Calculated properties

Ga<sub>2</sub>IrNiFe<sub>2</sub>Mn<sub>2</sub> (space group P-4m2, No. 115); r²SCAN; total magnetic moment per atom: 0.0 Bohr magnetons per atom
AlIrU (space group P-62m, No. 189); r²SCAN; total magnetic moment per atom: 0.0 Bohr magnetons per atom [lab value: saturation moment per atom 0.32 μB (magnetization)]
IrNiSe<sub>6</sub> (space group P-1, No. 2); r²SCAN; total magnetic moment per atom: 0.0 Bohr magnetons per atom
Ca4GdO(BO3)3 (space group Cm); LDA (remark: in its own antiferromagnetic order); total magnetic moment per atom: 0.0 Bohr magnetons per atom
TaMgEu<sub>2</sub>O<sub>6</sub> (space group P2<sub>1</sub>/c, No. 14); r²SCAN; total magnetic moment per atom: 1.3 Bohr magnetons per atom
Mn<sub>2</sub>Y<sub>2</sub>O<sub>5</sub> (space group P-4m2, No. 115); r2SCAN+U; total magnetic moment per atom: 0.0 Bohr magnetons per atom
famatinite (Cu<sub>3</sub>SbS<sub>4</sub>); HSE; total magnetic moment per atom: 0.0 Bohr magnetons per atom
U<sub>2</sub>CsO<sub>6</sub> (space group Imma, No. 74); r2SCAN+U; total magnetic moment per atom: 0.0 Bohr magnetons per atom